- ScCuSn (F-43m): LDA elastic constant C44 64.79 GPa, Poisson's ratio (Hill average) 0.248, longitudinal speed of sound in a polycrystal 5.318 km/s, transverse speed of sound in a polycrystal 3.078 km/s, elastic Debye temperature 383.6 K
- L12 SnPt<sub>3</sub>, under an applied pressure of 9 GPa: PBEsol elastic constant C44 96.55 GPa, Poisson's ratio (Hill average) 0.366, longitudinal speed of sound in a polycrystal 4.538 km/s, transverse speed of sound in a polycrystal 2.088 km/s, elastic Debye temperature 280.8 K
- WNbC (No. 129): SevenNet-0 (machine-learned potential) elastic constant C44 72.55 GPa, Poisson's ratio (Hill average) 0.367, longitudinal speed of sound in a polycrystal 5.566 km/s, transverse speed of sound in a polycrystal 2.549 km/s, elastic Debye temperature 363.1 K
- NiHfGe (No. 216): PBEsol elastic constant C44 93.92 GPa, Poisson's ratio (Hill average) 0.261, longitudinal speed of sound in a polycrystal 5.140 km/s, transverse speed of sound in a polycrystal 2.925 km/s, elastic Debye temperature 383.2 K
- MgK<sub>2</sub>I<sub>4</sub> (No. 139): PET-MAD-S 1.6 (machine-learned potential) elastic constant C44 4.70 GPa, Poisson's ratio (Hill average) 0.295, longitudinal speed of sound in a polycrystal 2.602 km/s, transverse speed of sound in a polycrystal 1.402 km/s, elastic Debye temperature 134.0 K
- HfSiC<sub>2</sub> (No. 115): PBEsol elastic constant C44 18.91 GPa, Poisson's ratio (Hill average) 0.400, longitudinal speed of sound in a polycrystal 5.547 km/s, transverse speed of sound in a polycrystal 2.269 km/s, elastic Debye temperature 325.1 K
- Ag (No. 225): rev-vdW-DF2 elastic constant C44 45.08 GPa, Poisson's ratio (Hill average) 0.363, longitudinal speed of sound in a polycrystal 3.680 km/s, transverse speed of sound in a polycrystal 1.707 km/s, elastic Debye temperature 219.5 K; vs experiment: C44 46.1 GPa (fcc, 298 K), Poisson's ratio 0.36 (polycrystal, 298 K), longitudinal speed of sound 3.65 km/s (polycrystal, 295 K), transverse speed of sound 1.61 km/s (polycrystal, 295 K), Debye temperature 214 K (from elastic constants, from room-temperature elastic data)
- graphite (C) (No. 194), under an applied pressure of 4 GPa: rev-vdW-DF2 elastic constant C44 10.23 GPa, Poisson's ratio (Hill average) 0.218; vs experiment: C (graphite, P63/mmc) at ambient pressure: C44 4 GPa (velocity of sound), Poisson's ratio 0.31 (polycrystal, 298 K, isotropic graphite, extrapolated to zero porosity)
- zircon-type ZrSiO<sub>4</sub>: PBEsol elastic constant C44 103.8 GPa, highest zone-centre vibration of the computed cell 999.0 cm⁻¹, Poisson's ratio (Hill average) 0.301, longitudinal speed of sound in a polycrystal 8.760 km/s, transverse speed of sound in a polycrystal 4.678 km/s, elastic Debye temperature 701.1 K; vs experiment: C44 113.6 GPa (zircon, single crystal, set iii of three), Poisson's ratio 0.25 (zircon, 298 K), longitudinal speed of sound 8.935 km/s (zircon, single crystal, 298 K, Hill average from single-crystal elastic constants, ultrasonic pulse), transverse speed of sound 4.828 km/s (zircon, single crystal, 298 K, Hill average from single-crystal elastic constants, ultrasonic pulse), Debye temperature 725 K (zircon, derived from elastic constants)
- TiZrHfN<sub>3</sub> (No. 107): SevenNet-0 (machine-learned potential) elastic constant C44 78.12 GPa, Poisson's ratio (Hill average) 0.329, longitudinal speed of sound in a polycrystal 7.006 km/s, transverse speed of sound in a polycrystal 3.534 km/s, elastic Debye temperature 525.6 K
- ZrTaAl2 (P4/mmm): PET-OMAD-S (machine-learned potential) elastic constant C44 116.5 GPa, Poisson's ratio (Hill average) 0.293, longitudinal speed of sound in a polycrystal 5.222 km/s, transverse speed of sound in a polycrystal 2.826 km/s, elastic Debye temperature 362.2 K
- PtMo<sub>2</sub>Nb (No. 131): PET-MAD-S 1.6 (machine-learned potential) elastic constant C44 54.21 GPa, Poisson's ratio (Hill average) 0.352, longitudinal speed of sound in a polycrystal 4.901 km/s, transverse speed of sound in a polycrystal 2.342 km/s, elastic Debye temperature 310.6 K
- w-BN (P63mc), at 8 GPa: PET-OMAD-S (machine-learned potential) elastic constant C44 320.0 GPa, Poisson's ratio (Hill average) 0.149, longitudinal speed of sound in a polycrystal 15.83 km/s, transverse speed of sound in a polycrystal 10.17 km/s, elastic Debye temperature 1855 K; vs experiment: BN (cubic, F-43m) at ambient pressure: Poisson's ratio 0.15; BN (w-BN (wurtzite), P63mc) at ambient pressure: Debye temperature 1460 K; BN (wurtzite, P63mc) at ambient pressure: longitudinal speed of sound 16000 m/s (orientational average, inelastic X-ray scattering), transverse speed of sound 11450 m/s, or 11.45 km/s (orientational average, inelastic X-ray scattering)
- Heusler ScPd2Al (Fm-3m): PBEsol elastic constant C44 58.05 GPa, Poisson's ratio (Hill average) 0.368, longitudinal speed of sound in a polycrystal 5.178 km/s, transverse speed of sound in a polycrystal 2.369 km/s, elastic Debye temperature 317.6 K
- Ga<sub>2</sub>Y (No. 191): PET-OMAD-S (machine-learned potential) elastic constant C44 52.55 GPa, Poisson's ratio (Hill average) 0.203, longitudinal speed of sound in a polycrystal 4.813 km/s, transverse speed of sound in a polycrystal 2.938 km/s, elastic Debye temperature 354.8 K
- ordered Ta<sub>0.5</sub>Nb<sub>0.5</sub>N (No. 187): r2SCAN elastic constant C44 238.7 GPa, Poisson's ratio (Hill average) 0.214, longitudinal speed of sound in a polycrystal 7.623 km/s, transverse speed of sound in a polycrystal 4.599 km/s, elastic Debye temperature 684.5 K
- TiWMoNi (F-43m): LDA elastic constant C44 100.5 GPa, Poisson's ratio (Hill average) 0.363, longitudinal speed of sound in a polycrystal 5.501 km/s, transverse speed of sound in a polycrystal 2.552 km/s, elastic Debye temperature 355.5 K
- γ-AlTi (No. 123), under an applied pressure of 6 GPa: PET-OMAD-S (machine-learned potential) elastic constant C44 127.3 GPa, Poisson's ratio (Hill average) 0.272, longitudinal speed of sound in a polycrystal 7.317 km/s, transverse speed of sound in a polycrystal 4.092 km/s, elastic Debye temperature 549.9 K; vs experiment: AlTi (γ, P4/mmm) at ambient pressure: Poisson's ratio 0.238
- MoH2 (Fm-3m): PET-MAD-S 1.6 (machine-learned potential) elastic constant C44 125.0 GPa, Poisson's ratio (Hill average) 0.263, longitudinal speed of sound in a polycrystal 6.761 km/s, transverse speed of sound in a polycrystal 3.834 km/s, elastic Debye temperature 661.4 K
- AlCuAg (No. 216): r2SCAN elastic constant C44 7.52 GPa, Drude plasma energy (mean over directions) 9.317 eV, resistivity times mean free path, ρλ (mean over directions) 7.046 10⁻¹⁶ Ω m², Poisson's ratio (Hill average) 0.455, longitudinal speed of sound in a polycrystal 4.078 km/s, transverse speed of sound in a polycrystal 1.177 km/s
- MoZrTiN3 (I4mm): PET-OMAD-S (machine-learned potential) elastic constant C44 38.65 GPa, Poisson's ratio (Hill average) 0.336, longitudinal speed of sound in a polycrystal 7.059 km/s, transverse speed of sound in a polycrystal 3.510 km/s, elastic Debye temperature 537.2 K
- rhombohedral AgSbTe<sub>2</sub>: PET-OMAD-S (machine-learned potential) elastic constant C44 30.61 GPa, Poisson's ratio (Hill average) 0.323, longitudinal speed of sound in a polycrystal 3.325 km/s, transverse speed of sound in a polycrystal 1.701 km/s, elastic Debye temperature 189.2 K; vs experiment: AgSbTe2 (alloy, Fm-3m): longitudinal speed of sound 2.758 km/s (97% dense, ultrasonic pulse-echo), transverse speed of sound 1.629 km/s (97% dense, ultrasonic pulse-echo)
- AlGa<sub>2</sub>P<sub>3</sub> (No. 119): PET-OMAD-S (machine-learned potential) elastic constant C44 56.93 GPa, Poisson's ratio (Hill average) 0.268, Vickers hardness (empirical estimate) 6.604 GPa, longitudinal speed of sound in a polycrystal 6.237 km/s, transverse speed of sound in a polycrystal 3.511 km/s, elastic Debye temperature 426.8 K
- alpha-Ga<sub>2</sub>O<sub>3</sub>: PET-OMAD-S (machine-learned potential) elastic constant C44 78.08 GPa, Poisson's ratio (Hill average) 0.309, longitudinal speed of sound in a polycrystal 7.231 km/s, transverse speed of sound in a polycrystal 3.802 km/s, elastic Debye temperature 593.1 K; vs experiment: Ga2O3 (C2/m): Debye temperature 562 K (single crystal, from elastic constants measured by resonant ultrasound spectroscopy); Ga2O3 (β, C2/m): Poisson's ratio 0.295 (298 K, Voigt average of measured single-crystal stiffnesses)